Computed values

According to r2SCAN+U+rVV10, K2LiVCl6 (space group C2/m) has a computed least direct gap of 1.65 eV.
According to HSE06, KNaZn2Sb2 (space group P-3m1) has a computed least direct gap of 1.43 eV.
At the HSE06 level, Rb2LiTlF6 (space group Fm-3m) shows a computed least direct gap of 5.55 eV, a density of 5.23 g/cm³ and an energy above competing phases of 8 meV/atom.
According to HSE06, KNaTiO3 (space group C2/c) has a computed least direct gap of 5.48 eV.
At the HSE06 level, RbBa3As2H (space group Imm2) shows a computed least direct gap of 1.13 eV.
At the r2SCAN level, Ho2Ti2O7 (space group Fd-3m) (remark: 4f levels left out) shows a computed least direct gap of 3.28 eV.
At the HSE06 level, Cu3AsS4 (space group Pmn21) shows a computed least direct gap of 0.93 eV. As measured, it has a smallest direct gap of 1.44 eV (optical and photocurrent spectra).
At the HSE06+D3 level, Ni(NH3)2Cl2 (space group Cm) shows a computed least direct gap of 4.39 eV and a density of 2.29 g/cm³.
According to r2SCAN+U, Li3Cr2O5 (space group P-1) has a computed least direct gap of 0.42 eV.
According to HSE06, CaIn2O4 (space group Cm) has a computed least direct gap of 3.03 eV, a density of 5.74 g/cm³ and an energy above competing phases of 108 meV/atom. When CaIn2O4 (orthorhombic, Pnma) is measured, the band gap is 3.88 eV (powder, diffuse reflectance).
At the HSE06 level, rock-salt YN shows a computed least direct gap of 1.54 eV. Experiment gives it a smallest direct gap of 1.45 eV (powder, optical absorption edge).
At the HSE06 level, CsPbSb (space group Imm2) shows a computed least direct gap of 0.89 eV.